* In2Sn2O5 [No. 11]: r²SCAN+rVV10 formation energy -1.58 eV per atom
* Ta4AuAlC2 [P-6m2]: r²SCAN formation energy -0.54 eV per atom
* Tl2NdPmSe4 [P2/m]: r²SCAN+rVV10 formation energy -1.59 eV per atom
* Ag2Pt(NH3)4(C2O4)2 [No. 14]: r²SCAN+rVV10 formation energy -0.66 eV per atom
* potassium triniobate [No. 63]: SCAN formation energy -2.88 eV per atom
* Mg2Hg3S4Te [R3m]: DFT-LDA (remark: doubtful: it includes the strain energy of another functional's geometry) formation energy -0.58 eV per atom
* Fe6O7F5 [C2]: r²SCAN+U formation energy -1.95 eV per atom
* Sc2GaGe [No. 11]: r²SCAN formation energy -0.82 eV per atom
* InGa3P2Sb2 [C2]: PBEsol+D3(BJ) (remark: doubtful: it includes the strain energy of another functional's geometry) formation energy -0.15 eV per atom
* Sn4AsSe3 [I4/mmm]: r²SCAN+rVV10 formation energy -0.33 eV per atom
* GdIr2 [No. 227]: PET-OMat (a learned potential that was trained on PBE), at its own relaxed structure and not DFT's formation energy -0.78 eV per atom; vs expt.: formation enthalpy = -210 kJ/mol (powder, direct synthesis calorimetry)
* Ti2MoAl [No. 225]: HSE (remark: doubtful: it includes the strain energy of another functional's geometry) formation energy -0.36 eV per atom
* YNiPtB2C [No. 67], m/n superlattice, m = 1, n = 1: r²SCAN formation energy -0.66 eV per atom
* DyCuZnAl2 [No. 107]: GGA-PBEsol formation energy -0.44 eV per atom
* CsVAt3 [No. 194]: r²SCAN+rVV10 formation energy -1.01 eV per atom
* SrPdAgIn [No. 160]: r²SCAN formation energy -0.50 eV per atom